Simulation summary

| formula | space group | system | theory | remark | result | experiment |
|---|---|---|---|---|---|---|
| BeCN2 | R-3c | - | DFT-r2SCAN | - | E$_f$ -0.43 eV per atom | - |
| monoclinic BiCl | C2/m | - | r²SCAN+rVV10 | - | E$_f$ -0.79 eV per atom | BiCl (phase not stated): formation enthalpy -0.676 eV/atom (single crystal, 298 K) |
| rhombohedral Na$_3$Sb$_5$O$_{13}$ | R3m | - | DFT-r2SCAN | - | V/N 13.1 Å3/atom | - |
| hexagonal close-packed Mg | - | - | DFT-r2SCAN | doubtful | average Fermi velocity 9.241 10⁵ m/s | - |
| rock-salt ZnO | Fm$\bar{3}$m | - | GW (G0W0@PBE) | - | calculated bandgap 1.85 eV | ZnO (phase not stated): band gap 3.37 eV (bulk literature value) |
| orthorhombic CuK$_2$Sb | Cmcm | - | DFT-HSE06 | - | calculated direct band gap 1.98 eV | - |
| hexagonal Pd$_5$Ca | P6/mmm | - | PW91 | - | E$_f$ -0.40 eV per atom | - |
| tetragonal TcTaHf | P4/nmm | - | DFT-r2SCAN | - | V/N 17.8 Å3/atom | - |
| LaZn | Pm-3m | -0.5% biaxial strain in the (110) plane | DFT-PBEsol | - | density of states N(E) averaged over approximately E$_F$ ± 0.2 eV 0.998 states/eV per atom; average Fermi velocity 4.450 10⁵ m/s; intraband plasma frequency ω$_p$ (isotropic average) 5.102 eV; ρ$_{0λ}$ averaged over transport directions 10.63 10⁻¹⁶ Ω m²; elastic strain energy 0.406 meV per atom; average in-plane stress (tensile positive) -0.561 GPa | - |
| RhGe3O8 | Cmmm | double counting: following, kelvin: 600 | PBEsol+DMFT at 600 K with no U on the anions | - | DMFT magnetic-ion character of the band-edge states (lesser of the two edge values, 0 if there is no gap or a broad band defines it) 0.0 % | - |
| tetragonal IrScSi$_3$ | I4mm | - | DFT-r2SCAN | - | lowest optical-branch frequency at the BZ center (negative for an imaginary mode) 88.50 cm-1; ab-plane electron-phonon resistivity at 300 K 35.91 uOhm cm; phonon-limited electrical resistivity ρ$_c$ at 300 K 36.23 uOhm cm; electron-phonon coupling parameter 0.541; electron MFP at 300 K 5.878 nm | - |
| tetragonal BaS$_3$ | P$\bar{4}$2$_1$m | start: r²SCAN | G0W0@r²SCAN | - | min. E$_g$^dir (G0W0, r2SCAN start) 3.02 eV; difference between the direct and fundamental band gaps (G0W0 from r2SCAN) 0.00 eV | BaS3 (P-421m): optical gap 2.6 eV (give or take 0.1, at room temperature, from a Tauc plot of transmittance, on a polycrystalline film) |
| Li2FeAuAs2 | #115 | - | DFT-r2SCAN | - | theoretical density 6.67 g/cm³; energy relative to competing phases 70 meV per atom; cohesive energy (E$_{coh}$) 3.24 eV per atom | - |
| Eu2CuO4 | I4/mmm | - | derived from r²SCAN and from harmonic phonons (PBEsol) | - | volumetric heat capacity at 298 K (PBEsol, harmonic approximation) 2.74 MJ/(m³·K) | - |
| CsAsF6 | R-3 | - | DFT-HSE06 | - | calculated direct band gap 8.40 eV | - |
| hexagonal Mg$_3$BO$_3$F$_3$ | P6$_3$/m | - | DD-r²SCANH | - | calculated bandgap 10.54 eV | - |
| brookite TiO2 | Pbca | -4.5% biaxial strain in the (001) plane | GFN1-xTB (tight binding) | - | elastic strain energy 35.62 meV per atom; average in-plane stress (tensile positive) -13.86 GPa | - |
| tetragonal Mn$_2$Li$_4$As$_3$ | I4/mmm | - | DFT-PBE | - | theoretical density 3.77 g/cm³; energy relative to competing phases 82 meV per atom; cohesive energy (E$_{coh}$) 3.04 eV per atom; Fermi-level density of states 0.33 per eV per atom | - |
| ErAlN2 | R-3m | - | DFT-r2SCAN | - | theoretical density 8.30 g/cm³; energy relative to competing phases 317 meV per atom | - |
| triclinic FeRbF$_3$ | P$\bar{1}$ | - | r²SCAN+U | - | theoretical density 4.27 g/cm³; energy relative to competing phases 33 meV per atom | - |
| orthorhombic AlCo$_4$Mn | Cmmm | - | DFT-r2SCAN | - | highest magnetic moment on any atom 3.34 μ_B; μ_0M_s 1.69 T; magnitude of the spin polarisation of the Fermi-level density of states 29 % | - |
| zinc-blende BP | F-43m | +2% uniaxial strain along [111] | GW (G0W0@PBE) | - | calculated smallest valence-to-conduction band gap at the same k-point 3.974 eV | BP (F-43m): smallest direct gap 4.25 eV (film, photo- and electroreflectance) |
| rhombohedral MgGeN$_2$ | R$\bar{3}$m | - | DFT (LDA) | - | calculated bandgap 2.32 eV | MgGeN2 (Pna21): band gap 4.28 eV (film, optical transmittance) |
| K2NiF4-type dipotassium tetrafluorozincate | - | - | GW (G0W0@r²SCAN) | - | calculated bandgap 8.77 eV | - |
| rhombohedral AuLi$_4$H$_3$ | R$\bar{3}$m | - | vdW-DF3-opt2 | - | theoretical density 4.73 g/cm³; energy relative to competing phases 57 meV per atom; Fermi-level density of states 0.08 per eV per atom | - |
| rhombohedral GaYI$_6$ | R3 | - | r²SCAN+rVV10 | - | theoretical density 4.89 g/cm³; cohesive energy (E$_{coh}$) 3.02 eV per atom | - |
| hexagonal TaMoSe$_4$ | P$\bar{6}$m2 | - | rev-vdW-DF2 | - | density of states N(E) averaged over approximately E$_F$ ± 0.4 eV 0.361 states/eV per atom | - |
| monoclinic Zn$_5$CdSr$_3$O$_9$ | Cc | - | DFT-PBEsol | - | theoretical density 5.39 g/cm³ | - |
| CsSb(SO4)2 | P1 | - | DFT-HSE06 | - | calculated bandgap 5.40 eV | - |
| trigonal ZnBeSeTe | P3m1 | (0001)-plane biaxial strain: +0.75% | DFT (LDA) | - | elastic strain energy 0.899 meV per atom; average in-plane stress (tensile positive) 1.095 GPa | - |
| Zr6Pt16Si7 | Fm-3m | compare: mixture | DFT-PBE | - | equilibrium volume V$_0$ (GGA-PBE) 16.05 Å3/atom; PBE formation energy -0.963 eV per atom | - |
| rhombohedral BiSnSbTe$_4$ | R$\bar{3}$m | nanosheet, number of layers: 2 | rVV10 | - | cleavage energy E$_{cl}$ 0.42 J/m² | - |